Measurements on U2CuAs2H16O20 (P4/n, 82 atoms per cell, diffraction) yield a unit-cell volume of 880.3 Å³. Measurements on LiGa (NaTl type (B32), Fd-3m, 16 atoms per cell) yield a unit-cell volume of 239.3 Å³. By experiment, one obtains for Ag5SbS4 (Cmc21, 40 atoms per cell, diffraction) a unit-cell volume of 842.4 Å³. Measurements on C10H9N2 (P-1, Z = 2, 110 K, diffraction) yield a unit-cell volume of 405.6 Å³.